Computed values

## Pt3Co3Fe [#8], at the lattice parameters of FeCo3Ni3
DFT-PBEsol results
net magnetic moment: 0.9 μB per atom

## P63mc Ru7B3(0001) on P63/mmc AuSn(0001)
r²SCAN+rVV10 results
work of separation: 3.26 J/m²
shortest distance across: 2.66 Å
contact potential: 0.0312 eV

## C6H18BGaO [#14], under an applied pressure of 2 GPa
optB88-vdW results
calculated band gap: 5.8 eV

## Zr8Si2C7 [#164], (01-13) surface plane
DFT-r2SCAN results
surface energy: 2.0 J/m²

## CdCaK2Sb2 [#115], +2.4% uniaxial deformation along [100], cell otherwise fixed
DFT-PBEsol results
remark: without LO-TO splitting
highest zone-center phonon frequency: 206 cm⁻¹

## Al8C2S7O [#8], (010)-plane biaxial strain: +0.75%
DFT-HSE06 results
lattice constant a: 10.05 Å
lattice constant b: 6.646 Å
lattice constant c: 10.16 Å
density: 2.359 g/cm³
mean distance to the nearest neighbour: 2.060 Å
shortest distance from S to its first shell of neighbours: 2.227 Å

## Fe6ErGe6 [#191]
DFT-r2SCAN results
remark: 4f moments left out
log moment slope with log volume: 0.87
hydrostatic bulk modulus: 129 GPa

## Ga2IrMg [#63]
DFT-r2SCAN results
elastic constant (C44): 43.8 GPa
elastic constant (C55): 72.9 GPa
elastic constant (C66): 50.0 GPa

## Fe2Rb3S4 [#62], 300 K
r²SCAN+rVV10 results
lattice thermal conductivity within one 100 nm grain (a): 0.63 W/(m K)
lattice thermal conductivity within one 100 nm grain (b): 0.84 W/(m K)
lattice thermal conductivity within one 100 nm grain (c): 0.61 W/(m K)

## InAu3 [#194]
DFT-r2SCAN results
volume: 18 Å³ per atom
observed: InAu3 (Pmmn): volume 17.98 Å³/atom (diffraction)

## Al2Ni3Sc [#191]
DFT-r2SCAN results
wavelength (dip in reflectance): 410 nm
reflectance (dip in reflectance): 39 %

## Gd2SiO4(CO3) [P-1]
DFT-r2SCAN results
electrons per atom (filled shells, Gd 5d): 1.1
band centre from the valence band top (filled shells, Gd 5d): -3.33 eV
electrons per atom (filled shells, Gd 4f): 7.1
band centre from the valence band top (filled shells, Gd 4f): -2.57 eV
electrons per atom (filled shells, Si 3p): 0.9
band centre from the valence band top (filled shells, Si 3p): -4.05 eV

## La2Ga3Ge2 [C2/m]
DFT-r2SCAN results
plasma frequency: 3.48 eV
rms Fermi velocity: 5.45 ×10⁵ m/s
resistivity times mean free path: 24.0 ×10⁻¹⁶ Ω m²
lowest plasma frequency: 2.80 eV
highest plasma frequency: 3.91 eV
resistivity times mean free path along best axis: 19.6 ×10⁻¹⁶ Ω m²

## Zr3SiO8 [I-42m], electrons
HSE06+SOC results
Seebeck coefficient at 600 K (doping 1e+18 per cm³): -758 μV/K
Seebeck coefficient at 600 K (doping 1e+19 per cm³): -560 μV/K
Seebeck coefficient at 600 K (doping 1e+20 per cm³): -364 μV/K
Seebeck coefficient at 600 K (doping 1e+21 per cm³): -185 μV/K

## CaIrF5 [C2/c]
DFT-r2SCAN results
hole mass (along c): 1.6 m_e
hole mass (normal to the bc plane): 27 m_e
hole mass (along b): 42 m_e

## MgSnPb3Te5 [#160], -3% uniaxial deformation along [11-20], cell otherwise fixed
DFT-HSE06 results
calculated smallest direct gap: 0.918 eV